Simulation summary

r2SCAN+rVV10 gives ordered Mg₀.₅Zn₀.₅SiP₂ (I4̄, #82) an atomic volume of 20 Å^3/atom.
rVV10 gives SnTiMoSe₆ (P3m1, #156) an atomic volume of 24 Å^3/atom.
r²SCAN gives Ag₆SnBi (P6̄m2, #187) an atomic volume of 20 Å^3/atom.
r2SCAN+rVV10 gives CsSrSbCl₆ (P312, #149) an atomic volume of 37 Å^3/atom.
rVV10 gives IBrCl2 (Cm) an atomic volume of 34 Å^3/atom.
GGA-PBEsol gives ordered In₀.₂₅Al₀.₇₅P₀.₅Sb₀.₅ (R3m, #160) an atomic volume of 26 Å^3/atom.
PET-OMat-S (machine-learned potential) predicts that Ta2NbW8 (C2/m) (at 6 GPa) has an atomic volume of 16 Å^3/atom.
r²SCAN gives a random alloy of Cu2MgSiSeS3 (Pmn21) an atomic volume of 19 Å^3/atom.
GGA-PBEsol predicts that RbHgSbSe3 (P21/c) has an atomic volume of 31 Å^3/atom. Measurements on RbHgSbSe3 (P21/c) find a volume of 30.79 Å³/atom (diffraction).
r²SCAN predicts that W₃Ga (Pm3̄n, #223) has an atomic volume of 15 Å^3/atom.
GGA-PBEsol gives ordered Ba₀.₅Sr₀.₅AgAs (P3̄m1, #164) (remark: doubtful: it relaxed to a cell whose proportions differ from the given one's by over 8%) an atomic volume of 25 Å^3/atom.
GGA-PBEsol predicts that Y₃N₂ (P3̄m1, #164) has an atomic volume of 18 Å^3/atom.
r²SCAN gives VGe₂O₆ (C2/c, #15) an atomic volume of 13 Å^3/atom.
HSE predicts that LaYbSe2S (Cmc21) (+0.75% uniaxial strain along [010]) has an atomic volume of 26 Å^3/atom.
r²SCAN predicts that Sc5MoN6 (C2/m) has an atomic volume of 11 Å^3/atom.
r2SCAN+rVV10 gives C₁₇H₁₂F₄O (P1̄, #2) an atomic volume of 10 Å^3/atom.
r2SCAN+rVV10 predicts that NaYI4 (P2/m) has an atomic volume of 39 Å^3/atom.
optB88-vdW gives LaAg (Cmcm, #63) an atomic volume of 28 Å^3/atom. Experiment gives LaAg (Pm-3m) a volume of 26.58 Å³/atom (diffraction).
r²SCAN predicts that ScZr2Al (I4/mmm) has an atomic volume of 21 Å^3/atom.
r2SCAN+rVV10 predicts that C₁₀H₇NO₂ (P1̄, #2) has an atomic volume of 10 Å^3/atom. When it is measured, the volume is 10.24 Å³/atom (193 K, diffraction).
GGA-PBEsol predicts that YScOSe₂ (P4/nmm, #129) has an atomic volume of 20 Å^3/atom.
r2SCAN+rVV10 gives Li2Ca2SiTe (Pmc21) an atomic volume of 23 Å^3/atom.
r²SCAN predicts that Cu₆Zn₈Al (R3̄, #148) has an atomic volume of 14 Å^3/atom.
r²SCAN predicts that Cd5Cu (Pmmm) has an atomic volume of 20 Å^3/atom.